Benchmark for UNBr (P4/nmm)

Lattice constant c: calculated: rVV10 8.444 Å; DFT (PBEsol) 8.574 Å | experiment: 7.95 Å
Volume: calculated: HSE06+D3 18.71 Å³/atom; rVV10 21.26 Å³/atom; r2SCAN meta-GGA 21.94 Å³/atom; HSE06+D3(BJ) 19.84 Å³/atom; r²SCAN+D3(BJ) 20.92 Å³/atom; vdW-DF2 23.28 Å³/atom; r²SCAN+rVV10 19.95 Å³/atom; DFT (PBEsol) 20.44 Å³/atom | experiment: 20.61 Å³/atom (diffraction)
Lattice constant a: calculated: DFT (PBEsol) 3.782 Å; rVV10 3.887 Å | experiment: 3.944 Å (diffraction)